First-principles data

bismuth telluride (No. 166)
functional: DFT (PBE)
formation energy: -0.24 eV per atom
experiment: formation enthalpy = -79 kJ/mol (trigonal)

Zr2N2S (No. 164)
functional: B3LYP
calculated band gap: 1.92 eV
experiment: Zr2N2S (P63/mmc): optical gap = 2.9 eV (film, nanostructure, 99 nm, ellipsometry)

MnBr3 (R-3c)
functional: r²SCAN+rVV10
largest atomic moment: 3.92 μB
magnetisation: 0.46 T
size of the spin polarisation at Fermi level: 100 %
lead of parallel spins over the best other order: 25.4 meV per magnetic atom

CsTbS2 (R-3m)
functional: DFT (r2SCAN)
density: 5.04 g/cm³
energy above competing phases: -143 meV/atom

Y2C electride (R-3m)
functional: r²SCAN+rVV10
formation energy: -0.43 eV per atom

Y3AuO6 (No. 2)
functional: DFT (r2SCAN)
density: 6.86 g/cm³
energy above competing phases: -27 meV/atom
cohesive energy: 6.29 eV/atom

AlTiTaO6 (No. 102)
functional: hybrid DFT (HSE06)
calculated band gap: 3.74 eV

Li2Mg(CO3)2 (No. 12)
functional: hybrid DFT (HSE06)
calculated band gap: 6.81 eV